Measured properties

Xe (Fm-3m, experimental value quoted from Haensel et al.) by measurement -> band gap 9.3 eV